{"compound": "SiYZn", "space_group": "I41md, tetragonal", "method": "r2SCAN", "nearest-neighbour bond length d(Zn–Si) [Å]": 2.35, "nearest-neighbour bond length d(Y–Zn) [Å]": 3.11}
{"compound": "O2V", "space_group": "Pnma, orthorhombic", "method": "r2SCAN+U", "volume per atom [Å³ per atom]": 15, "experiment": "O2V (P21/c): volume 9.79 Å³/atom (diffraction)"}
{"compound": "N8ScZr6", "space_group": "Fm-3m, cubic", "method": "r2SCAN", "one-dimensional rms displacement of Sc atoms at 298 K [Å]": 0.052, "one-dimensional rms displacement of Zr atoms at 298 K [Å]": 0.057, "one-dimensional rms displacement of N atoms at 298 K [Å]": 0.062}
{"compound": "Be3Se4Zn", "space_group": "P-43m, cubic", "method": "r2SCAN", "EFG asymmetry parameter η at the Se site": 0.00}
{"compound": "Ti5Se4", "space_group": "I4/m", "system": "Fe substituting for Ti (12-fold site), 1 in 15", "method": "r2SCAN", "unit-cell edge length a [Å]": 9.646, "lattice parameter c [Å]": 3.491, "avg. dopant–NN distance (12 neighbors) [Å]": 2.760, "per-atom volume change ΔV/V0 [%]": -0.839}
{"compound": "MnTaZn", "space_group": "R-3m, rhombohedral", "method": "r2SCAN", "closest Mn–Mn contact distance [Å]": 2.46, "closest Zn–Zn contact distance [Å]": 2.48, "nearest-neighbour bond length d(Mn–Zn) [Å]": 2.49, "nearest-neighbour bond length d(Ta–Mn) [Å]": 2.79}
{"compound": "CaIn2Se4", "space_group": "Cccm, orthorhombic", "method": "HSE06 with spin-orbit coupling where it matters, averaged at 300 K, over all directions", "avg. mh* at the HSE06 level [m0]": 0.68}
{"compound": "Cs3MnZr7Cl20", "space_group": "R-3c", "method": "r2SCAN+rVV10", "hydrostatic pressure coefficient of the energy gap [meV/GPa]": 15.4, "calculated ∂Eg/∂(ln V) [eV]": -0.33, "calculated dE_g^dir/d ln V [eV]": -0.33, "bulk modulus under hydrostatic loading [GPa]": 21.7}
{"compound": "BiLaO3", "space_group": "Pnma, orthorhombic", "system": "(100) facet", "method": "r2SCAN", "surface energy per unit area [J m-2]": 0.3}
{"compound": "Mg2MoO8Sc2W", "space_group": "C2/m, monoclinic", "system": "under uniaxial strain of +1.5% in the [010] direction, other dimensions fixed", "method": "r2SCAN", "remark": "not the ground state", "lowest Γ-point phonon frequency excluding acoustic modes (imaginary reported as negative) [cm⁻¹]": -262.3}
{"compound": "AlBP2", "space_group": "P3m1", "system": "-1% uniaxial strain along [11-20]", "method": "r2SCAN", "E(ε) − E(0) [meV atom⁻¹]": 1.011, "uniaxial stress (tension positive) [GPa]": -1.988}
{"compound": "PN2F5", "space_group": "P1", "method": "rVV10", "lowest Γ-point phonon frequency excluding acoustic modes (imaginary reported as negative) [cm⁻¹]": 28.55}
{"compound": "AlRhYb", "space_group": "Pnma, orthorhombic", "method": "r2SCAN", "Re εr at 633 nm wavelength": -3.9, "imaginary part of the dielectric function at 633 nm": 17}
{"compound": "CoO6SnTe", "space_group": "P-31c, trigonal", "system": "600 K", "method": "r2SCAN+U", "κL along a in a single 100 nm grain [W/(m K)]": 3.4, "κL along b in a single 100 nm grain [W/(m K)]": 3.4, "c-axis lattice thermal conductivity of a single 100 nm grain [W/(m K)]": 2.6}
{"compound": "CaGaPd4Sn2", "space_group": "R-3m, rhombohedral", "method": "r2SCAN", "mean Bader effective charge QB of Ca [e]": 1.42, "mean Bader effective charge QB of Pd [e]": -0.69, "mean Bader effective charge QB of Ga [e]": 0.64, "mean Bader effective charge QB of Sn [e]": 0.36}
{"compound": "KCuTeS3", "space_group": "Cmcm", "method": "r2SCAN", "hull distance [meV atom⁻¹]": 88, "cohesive energy [eV per atom]": 3.10, "crystallographic density Dx [g/cc]": 3.93, "formation energy per atom including spin-orbit coupling [eV per atom]": -0.447}